Calculated properties

Q: What does DFT-r2SCAN give for the (110) surface of AgInCr4Se8 [F-43m] (ending in half a plane of Se over AgInCr2Se4)?
A: The E_vac − EF is 5.22 eV.

Q: What does DFT-r2SCAN give for BaSnRuO5 [P-1]?
A: The ρ is 6.51 g/cc, the energy relative to the most stable decomposition products is 48 meV atom⁻¹ and the cohesive energy is 5.16 eV per atom.

Task: estimate the r2SCAN with spin–orbit coupling result for HfMnSi [I4/mmm].
Answer: anisotropy constant K 4.97 MJ/m³ and magnetocrystalline anisotropy (MCA) 1.4 meV per magnetic atom

Task: estimate the r2SCAN+U result for SrMn₂(PO₄)₂ [#148].
Answer: formation energy from the elements -2.68 eV per atom

Task: estimate the DFT-PBEsol result for La₂Zn₂Al₄SiGe [#38].
Answer: K0 85 GPa

Task: estimate the r2SCAN+rVV10 result for Ca2La4As3N2 [I4/mmm].
Answer: Fermi-level DOS projected onto Ca 3d orbitals (per eV per Ca atom) 0.034, Fermi-level DOS projected onto La 5d orbitals (per eV per La atom) 0.51, Fermi-level DOS projected onto La 4f orbitals (per eV per La atom) 0.045, Fermi-level DOS projected onto As 4s orbitals (per eV per As atom) 0.001, Fermi-level DOS projected onto As 4p orbitals (per eV per As atom) 0.088 and Fermi-level DOS projected onto N 2p orbitals (per eV per N atom) 0.023

Task: estimate the DFT-r2SCAN result for RuGa in contact with ZnTe(110).
Answer: specific interfacial energy 0.88 J/m²

Task: estimate the PET-OMat-S (machine-learned potential) result for Ti₂TaMoNb₂C₆ [#5].
Answer: Voigt–Reuss–Hill shear modulus 177.5 GPa, E_VRH 442.0 GPa, highest Γ-point phonon frequency of the simulation cell 700.5 1/cm, Voigt-Reuss-Hill Poisson ratio ν_VRH 0.245, longitudinal sound velocity vl (polycrystalline) 8.073 km/s and polycrystalline shear wave velocity 4.690 km/s

Q: What does r2SCAN+D4 give for normal spinel magnesium aluminium oxide?
A: The cell volume per atom is 9.4 Å³/atom.
In the lab, MgAl2O4 (Fd-3m) shows a volume of 9.87 Å³/atom (diffraction).

Q: What does BEEF-vdW, on RPBE's structures give for the (111) surface of MnFeB2 [Amm2]?
A: The energy of adsorption Ead of hydrogen at the BEEF-vdW level is -0.21 eV, the BEEF-vdW adsorption energy of CO is -1.31 eV and the difference in adsorption energies (H minus CO) at the BEEF-vdW level is 1.09 eV.

Q: What does DFT-r2SCAN give for UIr [#63]?
A: The formation energy from the elements is -0.68 eV per atom.

Task: estimate the DFT-r2SCAN result for Sr₂PdZn₂ [#12].
Answer: ε2^inter(3 eV) 5.6 and ε2^inter(5 eV) 2.9

Q: What does r2SCAN+rVV10 give for the (210) surface of Ba4TiAs4 [P-43n] (ending in As (out of Ba5As2) over Ba, As, Ba (out of Ba5As), Ti, 4 Ba (out of Ba5As) and As, from the bulk band edges)?
A: The surface ionization energy is 3.38 eV.

Q: What does RPA@r2SCAN give for Al₂PAs [#123]?
A: The formation energy from the elements is -0.35 eV per atom.

Task: estimate the r2SCAN shifted to the HSE06 gap with spin–orbit coupling result for SrPbS₂ [#123].
Answer: n∞ 3.21, electronic part of the relative permittivity (εel) 10.3, n at 589 nm 3.57, long-wavelength Δn 0.047, birefringence at 589 nm 0.101 and E_onset (direct absorption, α = 1/μm) 0.70 eV

Task: estimate the HSE12s result for Mg₂Sc₂Au₃Zn [#115].
Answer: cell volume per atom 18.5 Å³/atom